First-principles data

| formula | space group | system | method | remark | result | experimental value |
|---|---|---|---|---|---|---|
| As2O6PuRb2 | No. 12 | - | r2SCAN meta-GGA | - | formation energy relative to the convex hull 54 meV/atom; cohesive energy Ec 4.62 eV per atom; ρ 4.82 g/cm^3; ΔEf with SOC -2.127 eV per atom | - |
| γ-BrH4N | - | +1.5% uniaxial strain parallel to [100] | PBEsol+D3 | - | lowest zone-centre optic mode frequency (negative when imaginary) 77.63 1/cm | - |
| CaTiF6 | R-3 | - | r2SCAN meta-GGA | - | computed bandgap 5.39 eV | - |
| KTaO3/SrSn0.5Ti0.5O3 heterojunction on a (001) SrTiO3 substrate | - | - | a dielectric-dependent hybrid with spin–orbit coupling | - | Ev(first layer) - Ev(second layer) 0.121 eV; computed Eg(first layer) 3.85 eV; computed Eg(second layer) 5.31 eV | - |
| K2NaNpBr8 | P2/m | - | r2SCAN+rVV10 | - | formation energy relative to the convex hull 102 meV/atom; cohesive energy Ec 3.23 eV per atom; ρ 3.81 g/cm^3; ΔEf with SOC -1.580 eV per atom | - |
| EuF6LiV | No. 15 | - | HSE06 hybrid DFT | - | computed smallest valence-to-conduction band separation at the same k-point 0.30 eV | - |
| Ge3S2Sn2Te3 | No. 8 | -1% uniaxial strain parallel to [100] | PET-MAD-S 1.6 (machine-learned potential) | - | lowest zone-centre optic mode frequency (negative when imaginary) 38.10 1/cm | - |
| BBr4Cs | No. 63 | - | HSE06 hybrid DFT | - | computed bandgap 5.94 eV | - |
| CaGe3Ni | No. 65 | - | r2SCAN meta-GGA | - | imaginary dielectric function ε2 (interband only) at 3 eV 15; imaginary dielectric function ε2 (interband only) at 5 eV 9.9 | - |
| CdZn3S4 | I-42m | - | DFT (PBEsol) | - | computed minimum direct band gap 1.718 eV | Cd0.25Zn0.75S (alloy, P63mc): band gap 3.2 eV (film, optical absorption) |
| Fe2Ir4Au3 | C2/m | - | HSE06 hybrid DFT | - | computed bandgap 0.00 eV | - |
| As4CsF13 | No. 82 | - | r2SCAN meta-GGA | signs depend on the cell's orientation | purely electronic Pockels coefficient r63 -0.25 pm/V; purely electronic Pockels coefficient r13 -0.46 pm/V; purely electronic Pockels coefficient r51 -0.44 pm/V; purely electronic Pockels coefficient r41 -0.25 pm/V | - |
| Ca2CuRh2 | No. 71 | - | r2SCAN meta-GGA | - | 44 component of the elastic stiffness tensor in Voigt notation 23.7 GPa; 55 component of the elastic stiffness tensor in Voigt notation 24.7 GPa; 66 component of the elastic stiffness tensor in Voigt notation 44.7 GPa | - |
| (001) Ir2Si2Th surface | No. 129 | Th-terminated, with Ir beneath | r2SCAN meta-GGA | - | vacuum work function 2.87 eV | - |
| Ga9O2S13Tl3 | No. 174 | - | r2SCAN meta-GGA | - | 11 component of the elastic stiffness tensor in Voigt notation 62.3 GPa; 12 component of the elastic stiffness tensor in Voigt notation 32.1 GPa; 13 component of the elastic stiffness tensor in Voigt notation 19.7 GPa; 33 component of the elastic stiffness tensor in Voigt notation 83.9 GPa; 44 component of the elastic stiffness tensor in Voigt notation 16.5 GPa | - |
| CuMg3Sr | No. 221 | - | r2SCAN meta-GGA | - | lightness in the CIE L*a*b* color space 83; redness (a*) 0.00; color parameter b* -2; C* (CIELAB color) 2 | - |
| Al2O11Ti4 | No. 2 | - | rVV10 | - | volume 13.9 Å³ per atom | - |
| C2Gd2Ir3Rh3 | No. 166 | (1,1) superlattice | DFT (PBEsol) | - | magnetic moment per atom 1.40 μ_B/atom | - |
| Cu2MgSr | No. 166 | - | r2SCAN meta-GGA | - | modulus of elasticity in shear 17.7 GPa; modulus of elasticity 46.8 GPa; ν 0.32; ρ 4.33 g/cm^3; incompressibility K 41.1 GPa; universal anisotropy index A^U 0.55 | - |
| F6ReTl | No. 12 | - | r2SCAN meta-GGA | - | computed smallest valence-to-conduction band separation at the same k-point 0.45 eV; computed band gap with SOC 0.43 eV | - |
| Hg2STe2Zn | No. 156 | - | SG4 | - | single-crystal elastic constant C44 13.89 GPa; Poisson's ratio νH in the Hill approximation 0.366; longitudinal wave velocity of the polycrystalline aggregate 2.988 km s⁻¹; transverse sound velocity vt of the polycrystalline aggregate 1.372 km s⁻¹; θD from the mean sound velocity 149.5 K | - |
| CoMn | No. 51 | - | r2SCAN meta-GGA | - | lattice parameter a 3.891 Å; lattice parameter b 2.413 Å; c lattice constant 4.287 Å; ρ 9.397 g/cm^3; mean nearest-neighbour distance 2.393 Å; shortest bond length from Mn to its first coordination sphere 2.391 Å | - |
| SnGe5Si2 | Cmm2 | - | GFN1-xTB (tight binding) | without LO-TO splitting | highest optical phonon frequency at Γ 333 1/cm | - |
| Al3Fe2 | No. 139 | - | r2SCAN meta-GGA | - | 11 component of the elastic stiffness tensor in Voigt notation 216 GPa; 12 component of the elastic stiffness tensor in Voigt notation 77.8 GPa; 13 component of the elastic stiffness tensor in Voigt notation 78.0 GPa; 33 component of the elastic stiffness tensor in Voigt notation 212 GPa; 44 component of the elastic stiffness tensor in Voigt notation 134 GPa; 66 component of the elastic stiffness tensor in Voigt notation 124 GPa | - |